| Formula | Symmetry | System | measured | Method | Result |
|---|---|---|---|---|---|
| chalcopyrite ZnSnAs2 | I-42d | Co substituting for Sn, 1 in 10 | - | DFT (PBEsol) | lattice constant a 5.787 Å; lattice constant c 11.65 Å; mean distance from the doped site to its 4 nearest neighbours 2.261 Å; change in volume per atom -2.708 % |
| VSnS4 | Imma, no. 74 | - | - | DFT (r2SCAN) | lattice constant a 6.686 Å; lattice constant b 7.458 Å; lattice constant c 10.27 Å |
| red ZnP2 | - | - | a = 5.07, c = 18.65 Å (tetragonal), density = 3.51 g/cm³ (tetragonal) | DFT (r2SCAN) | lattice constant a 5.059 Å; lattice constant c 18.44 Å; density 3.585 g/cm³; mean distance to the nearest neighbour 2.232 Å; shortest distance from P to its first shell of neighbours 2.173 Å; longest distance from P to its first shell of neighbours 2.399 Å |
| Zr3Rh2PdAlIn2 | Amm2, no. 38 | - | - | DFT (r2SCAN) | lattice constant a 3.434 Å; lattice constant b 13.07 Å; lattice constant c 7.419 Å; density 8.401 g/cm³; mean distance to the nearest neighbour 2.672 Å; shortest distance from Al to its first shell of neighbours 2.507 Å |
| RbErS2 | R-3m, no. 166 | external pressure of 6 GPa | RbErS2 (R-3m) at ambient pressure: a = 4.026, c = 22.802 Å | DFT (PBEsol) | lattice constant a 3.858 Å; lattice constant c 21.86 Å; density 5.601 g/cm³; mean distance to the nearest neighbour 2.773 Å; shortest distance from Er to its first shell of neighbours 2.654 Å; longest distance from Er to its first shell of neighbours 2.654 Å |
| Sc3WZn2 | P4/mmm, no. 123 | - | - | DFT (r2SCAN) | lattice constant a 3.238 Å; lattice constant c 10.60 Å; density 6.716 g/cm³; mean distance to the nearest neighbour 2.882 Å; mean distance from Sc to its 8 nearest neighbours 2.892 Å |
| Pt2SSe3 | P-3m1 | - | - | r2SCAN+rVV10 | lattice constant a 7.353 Å; lattice constant c 5.305 Å; density 8.813 g/cm³; mean distance to the nearest neighbour 2.460 Å |
| B2 TlBr | - | - | a = 3.986 Å (298 K) | r2SCAN-L | lattice constant a 4.007 Å |